Formula & Symmetry & System & Theory & Remark & Result & expt. \\
\hline
Ba$_{2}$TlLiTe$_{3}$ & Cmce & - & r2SCAN+rVV10 & - & mass density 5.59 g/cm³; E$_{hull}$ (compound itself excluded from the hull) 65 meV/atom; atomization energy per atom 3.73 eV atom⁻¹ & - \\
Ge$_{2}$MnSe$_{4}$ & R$\bar{3}$m & under 1 GPa & rVV10 & - & softest optical mode frequency at q = 0 (negative if unstable) 35.24 cm-1 & - \\
BiSbTe$_{3}$ & R3m & - & r2SCAN+rVV10 and r2SCAN & - & average longitudinal optical (LO) phonon energy 15 meV & - \\
RhPd3ZnIn3 & R-3m & - & DFT-r2SCAN & - & bulk modulus K 148 GPa & - \\
amorphous InGaZnO4 & - & Pt on In's site, mean over sites, Fermi level at the valence band's top, against fcc Pt and tetragonal In & DFT-r2SCAN & the same calculation in HSE06 failed its lab check; a learned potential made the glass & defect formation energy (q = +1) 2.84 eV; defect formation energy (q = 0) 3.94 eV; defect formation energy (q = -1) 5.56 eV; defect formation energy (q = -2) 8.01 eV; defect formation energy (q = -3) 9.98 eV & - \\
NiBa$_{2}$PoO$_{6}$ & C2/m & - & r2SCAN+U & - & Curie-Weiss temperature θ$_{CW}$ -116 K & - \\
LiN$_{3}$·H$_{2}$O & P6$_{3}$/mcm & hole carriers & r2SCAN + SOC & - & Seebeck coefficient α for a doping density of 1e+18/cm³ at 300 K 598 uV/K; Seebeck coefficient α for a doping density of 1e+19/cm³ at 300 K 401 uV/K; Seebeck coefficient α for a doping density of 1e+20/cm³ at 300 K 208 uV/K; Seebeck coefficient α for a doping density of 1e+21/cm³ at 300 K 52 uV/K & - \\
AlW$_{2}$V & Ama2 & - & DFT-r2SCAN & - & CIE L* 80; color coordinate a* 1; CIELAB b* 0.00; C*$_{ab}$ 1 & - \\
GaMn$_{3}$Zr$_{2}$ & R$\bar{3}$m & - & DFT-r2SCAN & metallic, and in good metals electrons carry most of the heat & bulk/shear modulus ratio 1.21; compressional wave velocity 5.31 km/s; transverse wave speed c$_{T}$ 3.33 km/s; average sound velocity 3.67 km/s; T$_{Debye}$ 426 K; κ$_{ph}$,min 1.0 W/mK & - \\
1T-PtSe2 & P-3m1 & - & r2SCAN+rVV10 & - & theoretical band gap 0.00 eV & PtSe2 (1T, P-3m1): band gap 0.62 eV (film, bilayer, scanning tunneling spectroscopy) \\
Kr & Fm-3m & at 4.5 GPa & B3LYP & - & theoretical direct band gap 9.319 eV & Kr (solid, Fm-3m) at ambient pressure: band gap 11.7 eV \\
orthorhombic CuGeO3 & Pmma & - & r2SCAN+U+rVV10 & - & V$_{zz}$(Cu) -13.9 ×10²¹ V/m²; η$_{Q}$(Cu) 0.16; Cu quadrupolar coupling constant C$_{Q}$ (absolute value) 74.1 MHz; highest zero-field quadrupole resonance frequency of the Cu nuclei 37.2 MHz; V$_{zz}$(Ge) -3.94 ×10²¹ V/m²; η$_{Q}$(Ge) 0.02 & - \\
Sn$_{2}$PdMgLa & I$\bar{4}$m2 & - & DFT-r2SCAN & - & occupation n_5s per Sn atom 1.4; normalized first moment of the occupied Sn 5s projected density of states about E$_{F}$ -7.86 eV; occupation n_5p per Sn atom 3.2; normalized first moment of the occupied Sn 5p projected density of states about E$_{F}$ -2.66 eV & - \\
PdRb$_{3}$H$_{5}$ & P4/mbm & Na incorporated on the Rb sublattice, 4h site at (0.18, 0.68, 0.5) & r2SCAN with HSE06 band edges & - & charge-state transition level (0/+2) referenced to the VBM 1.27 eV; charge-state transition level (0/+2) under the CBM 2.53 eV & - \\
CaAg2Sn3 & P6/mmm & - & BLYP & without LO-TO splitting & highest Γ-point phonon frequency 140 cm-1 & - \\
montroydite (HgO) & - & uniaxially strained by -2.4% along [010] & HSE06+D3(BJ) & - & lowest photon energy hν with α ≥ 10 μm⁻¹ 3.493 eV; reflectance (589 nm) 18.22 %; refractive index n (λ = 589 nm) 2.490; extinction coefficient at 589 nm 0.000; refractive index n (λ = 193 nm) 2.188; extinction coefficient at 193 nm 1.276 & unstrained HgO (montroydite, Pnma): refractive index 2.5 (at 589 nm) \\
(100) Ni$_{3}$PtCr surface & C2/m & 19.0 Å thick & DFT-r2SCAN & - & mean NN distance 2.410 Å; film thickness measured between the outermost atomic centers 17.52 Å; shortest interatomic distance d$_{min}$ 2.270 Å & - \\
CsCl-type ZnTm & - & - & vdW-DF2 & - & orientation-averaged shear modulus G 27.1 GPa; E$_{iso}$ 70.4 GPa; Poisson's ratio (polycrystalline average) 0.296; elastic modulus C$_{11}$ 82.2 GPa; elastic modulus C$_{12}$ 45.4 GPa; elastic modulus C$_{13}$ 45.4 GPa & shear modulus 38.1 GPa (single crystal, 300 K, Hill average of measured single-crystal elastic constants), Young's modulus 97 GPa (single crystal, 300 K, Hill average of measured single-crystal elastic constants), Poisson's ratio 0.27 (single crystal, 300 K, Hill average of measured single-crystal elastic constants), C11 103 GPa (300 K), C12 55.23 GPa (300 K) \\
SnTi$_{2}$O$_{6}$ & P4$_{2}$/mnm & - & DFT-HSE06 & - & E$_{form}$ -2.65 eV atom⁻¹ & - \\
Se & C2/m & - & HSE06+D3(BJ) & - & theoretical direct band gap 1.101 eV & Se (P3221): smallest direct gap 1.95 eV (at an unstated temperature) \\
AuNa$_{2}$Sb & Cmcm & Sn incorporated on the Sb sublattice & r2SCAN+rVV10 with HSE06 band edges & - & charge-state transition level (−1/0) referenced to the VBM 0.42 eV; charge-state transition level (−1/0) under the CBM 0.24 eV & - \\
VSiAs & P4/nmm & - & DFT-r2SCAN & - & intrinsic resistivity at 300 K 28.0 micro-ohm cm & - \\
1L-GeBi$_{2}$Te$_{4}$/1L-In2Se3-tet & - & - & r2SCAN+rVV10 & - & E$_{b}$ 13.00 meV/Å^2; interlayer separation 3.593 Å; interface dipole potential step 0.00 eV & - \\
AlZn$_{2}$Cu$_{8}$ & C2/m & - & DFT-r2SCAN & - & occupation n_3d per Cu atom 9.8; normalized first moment of the occupied Cu 3d projected density of states about E$_{F}$ -3.32 eV; occupation n_3d per Zn atom 10; normalized first moment of the occupied Zn 3d projected density of states about E$_{F}$ -7.75 eV; occupation n_3p per Al atom 2.9; normalized first moment of the occupied Al 3p projected density of states about E$_{F}$ -4.15 eV & - \\